DFT results

- ScZrRh2 (space group Fm-3m), (110) surface, 4.6 Å film: PBEsol+DMFT electronic heat capacity coefficient γ 8.928 mJ/(mol K²)
- Al<sub>4</sub>Ni<sub>2</sub>CoMn (space group P4/mmm): PBEsol+DMFT electronic heat capacity coefficient γ 18.312 mJ/(mol K²)
- ordered W<sub>0.8</sub>Mo<sub>0.2</sub>Si<sub>2</sub> (space group C2/m): PBEsol+DMFT electronic heat capacity coefficient γ 0.519 mJ/(mol K²)
- ordered Hf<sub>0.5</sub>Ti<sub>0.5</sub>Ta<sub>2</sub> (space group F-43m): PBEsol+DMFT electronic heat capacity coefficient γ 18.045 mJ/(mol K²)
- Ti2N (space group P-3m1): PBEsol+DMFT electronic heat capacity coefficient γ 11.199 mJ/(mol K²)
- B1 NbC, strained +5.4% in shear between [110] and [001]: PBEsol+DMFT electronic heat capacity coefficient γ 1.850 mJ/(mol K²); vs measured: NbC (Fm-3m): Sommerfeld coefficient 3 mJ/(mol K²) (from the normal state's heat capacity, on a pressed powder)
- Al<sub>2</sub>Ti<sub>6</sub>O, film with its surfaces parallel to the (0001) planes, around 9 Å in thickness, indices relative to the ordered structure's axes, outermost Ti exchanged for Sn: PBEsol+DMFT electronic heat capacity coefficient γ 18.279 mJ/(mol K²)
- BaRh2Sn (space group P63/mmc): PBEsol+DMFT electronic heat capacity coefficient γ 7.372 mJ/(mol K²)
- VTiN (space group P3m1), (11-20) facet, 5.8 Å thick film: PBEsol+DMFT electronic heat capacity coefficient γ 15.105 mJ/(mol K²)
- In<sub>2</sub>Rh<sub>3</sub>Mg (space group P-3m1), (10-10) facet, 3.9 Å thick film: PBEsol+DMFT electronic heat capacity coefficient γ 22.668 mJ/(mol K²)
- NiTaSi (space group F-43m): PBEsol+DMFT electronic heat capacity coefficient γ 5.133 mJ/(mol K²)
- ZrNi (space group P2<sub>1</sub>/m): PBEsol+DMFT electronic heat capacity coefficient γ 3.354 mJ/(mol K²); vs measured: ZrNi (CrB type, Cmcm): Sommerfeld coefficient 4 mJ/(mol K²)